dolomite calcium magnesium carbonate by PBE0 -> elastic constant C33 114 GPa, elastic constant C44 40.7 GPa, elastic constant C66 68.3 GPa; vs lab value: C33 = 115 GPa (Brillouin scattering), C44 = 39.8 GPa (dolomite, 298 K)
Sr2AuO2F (space group R-3m) by DFT-PBEsol -> elastic constant C33 59.15 GPa, elastic constant C44 13.64 GPa, Poisson's ratio (Hill average) 0.405, longitudinal speed of sound in a polycrystal 3.416 km/s, transverse speed of sound in a polycrystal 1.364 km/s, elastic Debye temperature 173.0 K
cubic barium stannate (space group Pm-3m, #221) by r2SCANh -> elastic constant C33 304 GPa, elastic constant C44 108 GPa, elastic constant C66 108 GPa
InRh2NiC (space group P4/mmm) by HISS -> elastic constant C33 336.3 GPa, elastic constant C44 47.50 GPa, Poisson's ratio (Hill average) 0.348, longitudinal speed of sound in a polycrystal 5.833 km/s, transverse speed of sound in a polycrystal 2.819 km/s, elastic Debye temperature 405.6 K
intermetallic Mo4AlSn (space group I422, #97) by DFT-PBEsol -> elastic constant C33 301.9 GPa, elastic constant C44 76.47 GPa, Poisson's ratio (Hill average) 0.394
intermetallic BaSr2In3 (space group P4/mmm, #123) by DFT-PBEsol -> elastic constant C33 41.79 GPa, elastic constant C44 28.49 GPa, Poisson's ratio (Hill average) 0.268
intermetallic Sc4HfAg (space group P4/mmm, #123) by DFT-PBEsol -> elastic constant C33 102.7 GPa, elastic constant C44 47.88 GPa, Drude plasma energy (mean over directions) 2.999 eV, Drude plasma energy (in the basal plane) 3.305 eV, Drude plasma energy (along c) 2.267 eV, resistivity times mean free path, ρλ (mean over directions) 12.55 10⁻¹⁶ Ω m²
HfMoS3Te (space group P3m1) by rev-vdW-DF2 -> elastic constant C33 60.30 GPa, elastic constant C44 10.34 GPa, Poisson's ratio (Hill average) 0.363
cubic V4GaS8 by DFT-r2SCAN -> elastic constant C33 138 GPa, elastic constant C44 57.0 GPa, elastic constant C66 57.0 GPa
2H-aluminum nitride by DFT (LDA) -> elastic constant C33 370 GPa, elastic constant C44 116 GPa, elastic constant C66 126 GPa; vs lab value: C33 = 389 GPa, C44 = 120 GPa (wurtzite, 300 K), C66 = 131 GPa (single crystal, ultrasonic pulse-echo)
La2CdSiO6 (space group R-3, #148) by DFT-PBEsol -> elastic constant C33 263.2 GPa, elastic constant C44 31.23 GPa, Poisson's ratio (Hill average) 0.375, longitudinal speed of sound in a polycrystal 5.582 km/s, transverse speed of sound in a polycrystal 2.495 km/s, elastic Debye temperature 364.2 K
gamma-titanium aluminide by r2SCAN+rVV10 -> elastic constant C33 172 GPa, elastic constant C44 126 GPa, elastic constant C66 49.4 GPa